Within PBE, MgHg2S3 in I-4m2 is found to have a cell volume per atom of 26 Å^3/atom.

Within r2SCAN, tetragonal Sc3Zr2Ru2Al3 in I4/mmm is found to have a cell volume per atom of 18 Å^3/atom.

Within PBE, palladium is found to have a cell volume per atom of 15 Å^3/atom. In experiments on it, the volume is 14.75 Å³/atom (diffraction).

Within PBE, Nb5Pt3 in C2 is found to have a cell volume per atom of 17 Å^3/atom.

Within r2SCAN, rhombohedral thorium oxysulfide in R-3m is found to have a cell volume per atom of 23 Å^3/atom. When ThOS (P4/nmm) is measured, the volume is 17.62 Å³/atom (100 K, diffraction).

Within PET-OMAD-S (machine-learned potential), HgCdSeTe in Pmm2 is found to have a cell volume per atom of 31 Å^3/atom.

Within HSE06, tetragonal BeCN2 in I-4m2 is found to have a cell volume per atom of 9 Å^3/atom.

Within r2SCAN, Rb2AgCuF6 in I4/mmm (no spin) is found to have a cell volume per atom of 15 Å^3/atom.

InAlN2 in P3m1 was studied in PBEsol, where its cell volume per atom equals 13 Å^3/atom.

BaInO2F in P4/mmm was studied in r2SCAN, where its cell volume per atom equals 15 Å^3/atom.

hexagonal TaNbSi2 in P-6m2 was studied in PET-MAD-S 1.6 (machine-learned potential), where its cell volume per atom equals 21 Å^3/atom.

monoclinic Hf2TiMoSi8 in P2 was studied in PBE, where its cell volume per atom equals 15 Å^3/atom.

Within SCAN, MgZnO2 in P-4m2 (-1% biaxial strain in the (100) plane) is found to have a cell volume per atom of 12 Å^3/atom.

Within optB88-vdW, TiWCuAl in F-43m is found to have a cell volume per atom of 15 Å^3/atom.

tetragonal WTaGe2Si2 in P4/mmm was studied in optB88-vdW, where its cell volume per atom equals 15 Å^3/atom.

Pb2MgWO6 in Fm-3m was studied in LDA, where its cell volume per atom equals 12 Å^3/atom. Experiment gives Pb2MgWO6 (Pnma) a volume of 12.90 Å³/atom (diffraction).